First-principles data

Task: estimate the HSE result for CeCoGe3 in No. 107.
Answer: volume per atom 17.4 A^3/atom
When CeCoGe3 (I4mm) is measured, the volume is 18.34 Å³/atom (diffraction).

Q: What does r2SCAN+rVV10 and r2SCAN give for Ag2GeSe2S in No. 36?
A: The wavenumber of the most intense infrared band is 285 cm-1, the intensity of the strongest infrared line is 284 km/mol, the total IR intensity is 1257 km/mol and the maximum polar LO phonon wavenumber is 358 cm-1.